{"compound": "orthorhombic scandium vanadate", "space_group": "Cmcm", "method": "r²SCAN+rVV10", "remark": "doubtful", "harmonic mean of the directional hole effective masses [m0]": 1.979}
{"compound": "trigonal zinc pertechnetate", "space_group": "P-3m1", "method": "r²SCAN+rVV10", "density of states effective mass for electrons [m0]": 12, "effective density of states in the conduction band at 300 K [cm⁻³]": 1e+21, "energy offset of the second conduction band from the first [eV]": 0.00, "effective mass of a hole (m*_h) [m0]": 3.2, "m_dh* [m0]": 7.5, "effective DOS N_v (T = 300 K) [cm⁻³]": 5.2e+20}
{"compound": "monoclinic FeCo3", "space_group": "P21/m", "method": "r²SCAN", "average Bader volume per Fe atom [Å^3]": 10.9, "average Bader volume per Co atom [Å^3]": 11.3}
{"compound": "rhombohedral YAu4Zn2Al", "space_group": "R-3m", "method": "r²SCAN", "V_zz(Y) [×10²¹ V/m²]": 0.83, "yttrium electric field gradient (EFG) asymmetry parameter": 0.00, "V_zz(Zn) [×10²¹ V/m²]": 3.76, "zinc electric field gradient (EFG) asymmetry parameter": 0.00, "magnitude of the Zn quadrupole coupling constant [MHz]": 11.1, "highest Zn NQR frequency [MHz]": 3.33}
{"compound": "monoclinic Ba2CdSbP", "space_group": "P21/m", "method": "r²SCAN+rVV10", "Ba 5p orbital occupancy per atom": 6.0, "centre of gravity of the occupied Ba 5p states with respect to the top of the valence band [eV]": -13.43, "Cd 4d orbital occupancy per atom": 10, "centre of gravity of the occupied Cd 4d states with respect to the top of the valence band [eV]": -8.99, "Sb 5s orbital occupancy per atom": 1.8, "centre of gravity of the occupied Sb 5s states with respect to the top of the valence band [eV]": -8.67}
{"compound": "m-hafnium oxide", "system": "pair made of a Cu interstitial defect and a Si atom occupying a Hf lattice site", "method": "r²SCAN", "remark": "some electrons of Si_Hf(-2) may be the host's own", "binding energy of the complex for Si_Hf′′ + Cu_i• → (Si_Hf–Cu_i)′ (energy cost of separating the pair) [eV]": 2.21}
{"compound": "monoclinic Ca3CuNi2(PO4)4", "space_group": "C2/c", "method": "r²SCAN+U", "density of states effective mass for electrons [m0]": 19, "effective density of states in the conduction band at 300 K [cm⁻³]": 2e+21, "spacing of the two lowest conduction bands in the spin channel of the CBM [eV]": 0.00, "effective mass of a hole (m*_h) [m0]": 15, "m_dh* [m0]": 12, "effective DOS N_v (T = 300 K) [cm⁻³]": 1e+21}
{"compound": "orthorhombic ScMn5Al7", "space_group": "Imm2", "method": "r²SCAN", "bulk modulus [GPa]": 89}
{"compound": "NdP5", "space_group": "P21/m", "method": "r²SCAN", "effective mass m_n* for electrons 11° away from [101] [m0]": 0.34, "effective mass m_n* for electrons 7° away from [10−1] [m0]": 0.48, "effective mass of electrons along the crystallographic b axis [m0]": 1.0}
{"compound": "V4AlC3 MAX phase", "method": "r²SCAN", "ħΩ_p [eV]": 2.5, "Fermi velocity v_F (rms) [×10⁶ m/s]": 0.26, "ħω_ln [meV]": 37, "Allen–Dynes root-mean-square phonon frequency ω_2 [meV]": 46, "λ⟨ω²⟩ [meV²]": 490, "median phonon energy weighted by α²F(ω)/ω [meV]": 34}
{"compound": "orthorhombic Zr4IrCu", "space_group": "Cmmm", "method": "r²SCAN", "remark": "metallic, and in good metals electrons carry most of the heat", "B/G": 2.46, "longitudinal acoustic velocity [km/s]": 4.88, "shear wave velocity [km/s]": 2.51, "Debye-averaged speed of sound [km/s]": 2.81, "Θ_D [K]": 312, "amorphous limit of the lattice thermal conductivity [W/m·K]": 0.76}
{"compound": "trigonal CaPtTeO6", "space_group": "P312", "method": "r²SCAN shifted to the HSE06 gap", "n(0)": 2.04, "optical dielectric constant": 4.16, "optical constant n at 589 nm": 2.09, "long-wavelength birefringence": 0.184, "refractive-index anisotropy at 589 nm": 0.207, "Abbe number": 28}
{"compound": "tetragonal Ag6SiO4(SO4)", "space_group": "I41/amd", "method": "r²SCAN", "Ag RMS displacement per axis at 0 K [angstrom]": 0.044, "Si RMS displacement per axis at 0 K [angstrom]": 0.044, "S RMS displacement per axis at 0 K [angstrom]": 0.044, "O RMS displacement per axis at 0 K [angstrom]": 0.063}
{"compound": "CuScHfS4", "space_group": "Imma", "system": "Mg on Sc's site", "method": "r²SCAN with HSE06 band edges", "acceptor level (-/0) above E_v [eV]": 0.01, "acceptor level (-/0) below E_c [eV]": 0.89}
{"compound": "tetragonal Cu2AlBSe4", "space_group": "I-4", "system": "Eu atom occupying a Cu lattice site, on the 2c site with fractional coordinates (0, 0.5, 0.25)", "method": "r²SCAN with HSE06 band edges", "remark": "further charges may be stable", "zero-phonon energy for hole capture at a centre of charge 0 [eV]": 2.26, "Franck-Condon shift d_FC for capture of a hole by a center of charge 0 [eV]": 0.62, "mean phonon energy E_ph for capture of a hole by the 0 charge state [meV]": 23, "lower bound on the electron–phonon coupling strength (Huang–Rhys S) for hole capture at defect charge 0": 27.1, "ΔE_b (classical, nonradiative hole capture, q = 0) [eV]": 1.08, "emission maximum assuming radiative hole capture by a center of charge 0 [eV]": 1.64}
{"compound": "orthorhombic HfPt", "space_group": "Pnma", "experimental value": "HfPt (Pm-3m): volume = 16.85 Å³/atom (diffraction)", "method": "r²SCAN", "cell volume per atom [Å³ per atom]": 18.6}
{"compound": "orthorhombic LaAsS", "space_group": "Pnma", "method": "mBEEF", "remark": "doubtful", "extinction coefficient k at 589 nm": 1.784}
{"compound": "tetragonal MgPd5Ag2", "space_group": "I4/mmm", "method": "r²SCAN", "Pd 4d orbital occupancy per atom": 9.5, "centroid of the occupied Pd 4d PDOS (E_F = 0) [eV]": -2.30, "Ag 4d orbital occupancy per atom": 9.8, "centroid of the occupied Ag 4d PDOS (E_F = 0) [eV]": -4.35}
{"compound": "monoclinic Sr2Pd2In3", "space_group": "C2/m", "method": "HISS", "density of states within about 0.4 eV of the Fermi energy [states/eV per atom]": 0.413}
{"compound": "orthorhombic Cu7Ag", "space_group": "Cmmm", "method": "r²SCAN", "imaginary dielectric function ε_2 (interband only) at 3 eV": 6.5, "imaginary dielectric function ε_2 (interband only) at 5 eV": 6.3}
{"compound": "Mg2Ag9In", "space_group": "P4/mmm", "method": "r²SCAN", "shortest Ag–Ag distance [angstrom]": 2.90, "Mg–Ag nearest-neighbor distance [angstrom]": 2.91, "Ag–In nearest-neighbor distance [angstrom]": 2.93}
{"compound": "chalcopyrite CdSiAs2", "space_group": "I-42d", "method": "r²SCAN", "remark": "signs depend on the cell's orientation", "Pockels coefficient r63 [pm/V]": -3.88, "Pockels coefficient r41 [pm/V]": -3.61}
{"compound": "La5NiFe4O15", "space_group": "C2/m", "method": "r²SCAN+U", "lanthanum 5d density of states at the Fermi energy per eV per lanthanum atom": 0.001, "lanthanum 4f density of states at the Fermi energy per eV per lanthanum atom": 0.001, "nickel 3d density of states at the Fermi energy per eV per nickel atom": 0.10, "iron 3d density of states at the Fermi energy per eV per iron atom": 0.022, "oxygen 2p density of states at the Fermi energy per eV per oxygen atom": 0.038}
{"compound": "cubic Li4Be3(PO4)3I", "space_group": "P-43n", "method": "r²SCAN", "shear modulus μ [GPa]": 46.4, "Young's modulus [GPa]": 115, "Poisson's ratio ν": 0.24, "mass density [g/cm^3]": 2.86, "bulk modulus (K) [GPa]": 74.3, "universal anisotropy": 0.16}